Calculated properties

With r²SCAN, we obtain for ScMn2Si2 (I4/mmm) a mean Bader charge on scandium atoms of 1.60 e, a mean Bader charge on manganese atoms of 0.12 e and a mean Bader charge on silicon atoms of -0.92 e.
Calculations on FrICl6 (R-3m) with HSE06 yield a computed minimum direct energy gap of 2.91 eV, a computed E_g^SOC of 2.43 eV and a computed minimum vertical band gap in the presence of SOC of 2.43 eV.
Calculations on Mg on Sr's site in Sr2MgMoO6 (I4/m) (in the growth that favours it most) with r2SCAN with HSE06 band edges yield a defect formation energy of the 0 charge state for E_F at the valence band edge of 2.18 eV.
Calculations on Fe vacancy in MoFe2P12 (Pbcn) with r2SCAN with HSE06 band edges (remark: further charges may be stable) yield an acceptor level (0/−1) above E_v of 0.15 eV and an acceptor level (0/−1) below E_c of 0.49 eV.
Calculations on Rh3Te4 (C2/m) with r²SCAN yield a vibrational free energy at 50 K of 23 meV atom⁻¹, a vibrational free energy at 100 K of 18 meV atom⁻¹, a vibrational free energy at 200 K of -6 meV atom⁻¹, a vibrational free energy at 298 K of -41 meV atom⁻¹, a vibrational free energy at 600 K of -194 meV atom⁻¹ and a vibrational free energy at 1000 K of -455 meV atom⁻¹.
Calculations on Ag14ZnGe (Amm2) with r²SCAN yield an Ag–Zn nearest-neighbor distance of 2.85 angstrom, an Ag–Ge nearest-neighbor distance of 2.86 angstrom and a shortest Ag–Ag bond length of 2.87 angstrom.
Calculations on PtC (P-1) with r2SCAN+rVV10 yield a volume per atom of 12 Å³ per atom.
With r²SCAN, we obtain for MgHfZn4 (P6/mmm) a wavelength of the reflectance dip of 450 nm and a R at the reflectance dip of 47 %.
With HSE06, we obtain for ordered Zr0.5Ti1.5CoNiGe2 (Pm) an average DOS within approximately ±0.4 eV of the Fermi level of 0.443 states/eV per atom.
With G0W0 and the Bethe-Salpeter equation, for the lowest exciton, which may be dark or indirect, we obtain for calciotantite (CaTa4O11) (r²SCAN-relaxed geometry) (remark: estimated for the indirect exciton, with the direct one at 5.00 eV) a computed optical band gap energy of 4.90 eV. Measurements on it find a band gap of 4.5 eV (optical transmission).
With r2SCAN with HSE06's shift, we obtain for Zr0.35Al0.27Ti0.21Si0.17Ox glass (remark: a learned potential made the glass) a computed optical band gap E_g from the Tauc plot of 4.509 eV and a refractive index (633 nm) of 1.981.
With r²SCAN, we obtain for ScIr2Al2 (P4/mbm) a ħω_p of 4.86 eV, a Fermi-surface rms average of v_F of 5.71 ×10⁵ m/s, a ρ_0 × λ of 12.5 ×10⁻¹⁶ Ω m², a lowest plasma frequency ω_p of 4.71 eV, a ħω_p (max) of 5.15 eV and a figure of merit ρλ along the optimal transport axis of 10.3 ×10⁻¹⁶ Ω m².
Calculations on Cu2O3 (Fdd2) (at 300 K) with r²SCAN yield a 50% thermal conductivity accumulation frequency of 84 1/cm and a 90% thermal conductivity accumulation frequency of 168 1/cm.
With r²SCAN, we obtain for Hf2NbC3 (P-3m1) an E_form of -1.0 eV atom⁻¹.
With r²SCAN, we obtain for ZrNi4Cd (F-43m) an EFG V_zz (Zr) of 0.00 ×10²¹ V/m², an EFG V_zz (Ni) of -3.70 ×10²¹ V/m², a η_Q(Ni) of 0.00, a magnitude of C_Q(Ni) of 14.5 MHz, a highest NQR transition frequency for Ni of 7.25 MHz and an EFG V_zz (Cd) of 0.00 ×10²¹ V/m².
Calculations on Ni4PdAlP (P4/mmm) with r²SCAN yield a Ni 3d partial density of states at the Fermi level per eV per Ni atom of 0.16, a Pd 4d partial density of states at the Fermi level per eV per Pd atom of 0.084, an Al 3p partial density of states at the Fermi level per eV per Al atom of 0.12 and a P 3p partial density of states at the Fermi level per eV per P atom of 0.11.
With r²SCAN, we obtain for Sc2AgSn (Fm-3m) an interband part of Im ε(ω) at a photon energy of 0.5 eV of 28, an interband part of Im ε(ω) at a photon energy of 0.75 eV of 23, an interband part of Im ε(ω) at a photon energy of 1 eV of 27, an interband part of Im ε(ω) at a photon energy of 1.25 eV of 28, an interband part of Im ε(ω) at a photon energy of 1.5 eV of 27 and an interband part of Im ε(ω) at a photon energy of 2 eV of 14.
Calculations on Tm on Sr's site in SrCrO4 (I41/a) with r2SCAN with HSE06 band edges (remark: further charges may be stable) yield a zero-phonon transition energy for hole capture by the q = 0 defect of 2.85 eV, a relaxation energy for hole capture in charge state 0 of 0.87 eV, an avg. phonon energy (h⁺ capture at q = 0) of 78 meV, a S (Huang–Rhys, lower bound) for h⁺ capture at q = 0 of 11.1, a classical barrier for nonradiative hole capture in charge state 0 of 1.12 eV and a luminescence band maximum for radiative capture of a hole by the defect with charge 0 of 1.98 eV.
With optB86b-vdW, we obtain for Nb8Ag (I4/mmm) an average DOS within approximately ±0.2 eV of the Fermi level of 0.992 states/eV per atom.
With r2SCAN+U, we obtain for MnSO4 (Pmn21) a square root of the a-axis mean-square displacement of Mn at 298 K of 0.089 angstrom, a Mn rms displacement from equilibrium along b, ⟨u_b²⟩^(1/2), at 298 K of 0.105 angstrom, an rms thermal displacement of Mn atoms parallel to c at 298 K of 0.103 angstrom, a square root of the a-axis mean-square displacement of S at 298 K of 0.082 angstrom, a S rms displacement from equilibrium along b, ⟨u_b²⟩^(1/2), at 298 K of 0.079 angstrom and an rms thermal displacement of S atoms parallel to c at 298 K of 0.088 angstrom.
Calculations on AgInF4 (Cmmm) with r²SCAN yield a Bader volume averaged over Ag sites of 19.9 Å^3, a Bader volume averaged over In sites of 11.8 Å^3 and a Bader volume averaged over F sites of 16.2 Å^3.
With r²SCAN, we obtain for a-In2Si2O7/GaSb (remark: a learned potential made the glass; this method failed its lab check) a density of the dielectric of 4.184 g/cm³ and an insulator's high-frequency relative permittivity ε_∞ of 2.917.
Calculations on Ba2In2Bi2P (C2/m) with r2SCAN+rVV10 yield an optical reflectivity R at 450 nm of 49 %, an optical reflectivity R at 550 nm of 46 %, an optical reflectivity R at 633 nm of 52 % and an optical reflectivity R at 650 nm of 53 %.
With r2SCAN+rVV10, we obtain for CrZrSe3F (P21/m) (remark: the magnetic order is undecided) a magnetic moment of 0.5 μB/atom.
Calculations on Ac2PbAt2 (R-3m) with HSE06 yield a computed minimum direct energy gap of 0.87 eV, a computed E_g^SOC of 0.27 eV and a computed minimum vertical band gap in the presence of SOC of 0.62 eV.
Calculations on Na2Sb2(C2O4)F6 (C2/c) with r²SCAN yield a valence-band separation E_v1 − E_v2 of 0.01 eV.
With r²SCAN, we obtain for AgScSeS (R3m) (remark: without LO-TO splitting) an ω_max(Γ) of 344 1/cm.
Calculations on the point defect In_Sn in SrSn2Cl6·5H2O (C2/c) with r2SCAN+rVV10 with HSE06 band edges yield an emission FWHM at 300 K for electron capture in charge state 0 of 0.69 eV.
Calculations on LiFeAs (P4/nmm) with r²SCAN yield an interband part of Im ε(ω) at a photon energy of 3 eV of 11 and an interband part of Im ε(ω) at a photon energy of 5 eV of 7.7.
With PET-OMAD-S (machine-learned potential), we obtain for PdCaF6 (R-3) a frequency of the lowest Γ-point optical mode (negative values denote imaginary frequencies) of 97.52 1/cm.
With r2SCAN+rVV10, we obtain for SrLaAuSe3 (Cmcm) a computed minimum direct energy gap of 1.60 eV and a computed E_g^SOC of 1.53 eV.
Calculations on ordered Cd0.75Zn0.25Se0.75Te0.25 (Pm) with r²SCAN yield an E_form of -0.7 eV atom⁻¹.